Computed values

- scheelite-type BaWO4 (I41/a): r2SCAN coefficient of thermal expansion (CTE) in the a direction at 300 K 6.0 ppm/K, thermal expansion coefficient along the b axis at 300 K 6.0 ppm/K, axial thermal expansivity αc at 300 K 23.0 ppm/K; vs lab value: linear thermal expansion coefficient 4.43 10⁻⁶/K (scheelite, in the basal plane, 303 K, X-ray powder diffraction), linear thermal expansion coefficient 23 10⁻⁶/K (tetragonal, along c)
- orthorhombic SrSi₂B₂O₈ (Pnma, No. 62): r2SCAN coefficient of thermal expansion (CTE) in the a direction at 300 K 6.6 ppm/K, thermal expansion coefficient along the b axis at 300 K 4.9 ppm/K, axial thermal expansivity αc at 300 K 2.3 ppm/K
- tetragonal Mg₂Rh (I4/mmm, No. 139): r2SCAN coefficient of thermal expansion (CTE) in the a direction at 300 K 14.2 ppm/K, thermal expansion coefficient along the b axis at 300 K 14.2 ppm/K, axial thermal expansivity αc at 300 K 5.3 ppm/K
- orthorhombic ordered In₀.₅Al₀.₅N (Pna2₁, No. 33): r2SCAN coefficient of thermal expansion (CTE) in the a direction at 300 K 3.7 ppm/K, thermal expansion coefficient along the b axis at 300 K 4.2 ppm/K, axial thermal expansivity αc at 300 K 3.0 ppm/K
- MgGe2O5 (P-1): r2SCAN coefficient of thermal expansion (CTE) in the a direction at 300 K 8.9 ppm/K, thermal expansion coefficient along the b axis at 300 K 3.4 ppm/K, axial thermal expansivity αc at 300 K 9.4 ppm/K
- rhombohedral Bi₃SbTe₆ (R-3m, No. 166): r2SCAN+rVV10 coefficient of thermal expansion (CTE) in the a direction at 300 K 12.9 ppm/K, thermal expansion coefficient along the b axis at 300 K 12.9 ppm/K, axial thermal expansivity αc at 300 K 16.3 ppm/K
- scheelite SrWO4 (I41/a): r2SCAN coefficient of thermal expansion (CTE) in the a direction at 300 K 8.8 ppm/K, thermal expansion coefficient along the b axis at 300 K 8.8 ppm/K, axial thermal expansivity αc at 300 K 17.8 ppm/K; vs lab value: linear thermal expansion coefficient 5.86 10⁻⁶/K (scheelite, in the basal plane, 303 K, X-ray powder diffraction), linear thermal expansion coefficient 18.78 10⁻⁶/K (along c, 303.15 to 773.15 K, dilatometry)
- orthorhombic gadolinium aluminate: r2SCAN coefficient of thermal expansion (CTE) in the a direction at 300 K 2.1 ppm/K, thermal expansion coefficient along the b axis at 300 K 8.9 ppm/K, axial thermal expansivity αc at 300 K 8.9 ppm/K
- hexagonal YPtAs (P6₃/mmc, No. 194): r2SCAN coefficient of thermal expansion (CTE) in the a direction at 300 K 9.1 ppm/K, thermal expansion coefficient along the b axis at 300 K 9.1 ppm/K, axial thermal expansivity αc at 300 K 14.2 ppm/K